Formula, Space group, Case, Theory, Result, measured
antifluorite lithium oxide, -, +2% equibiaxial strain in (001), DFT-HSE06, computed band gap 6.49 eV, unstrained Li2O (Fm-3m): band gap 8.0 eV
CsTaP2O8, #12, gap: G0W0, the Bethe-Salpeter equation (on r2SCAN's bands), BSE binding energy of the lowest singlet exciton 1.455 eV; energy separation from S1 to the first bright excitonic state 336 meV; offset above S1 of the lowest singlet exciton that is not optically dark 295 meV; first bright exciton's total oscillator strength 0.30 per nm³; lowest bright exciton oscillator strength for optimally polarised light 0.9 per nm³; energy of the lowest singlet exciton relative to the lowest triplet 201.8 meV, -
Fe2Tl7F11, #12, -, r2SCAN+U, magnetic moment 0.00 μ_B/atom, -
GaHg2AgTe4, #31, -, r2SCAN with spin-orbit coupling, "r²SCAN spin-splitting energy ΔE at the VBM 3 meV; αR (VBM, r2SCAN) 0.61 eV Å; fraction of the valence-band-edge spin texture along a single axis (r2SCAN) 81 %; overall single-axis fraction of the VBM spin texture (r2SCAN) 73 %; r2SCAN spin splitting at the conduction band minimum 6 meV", -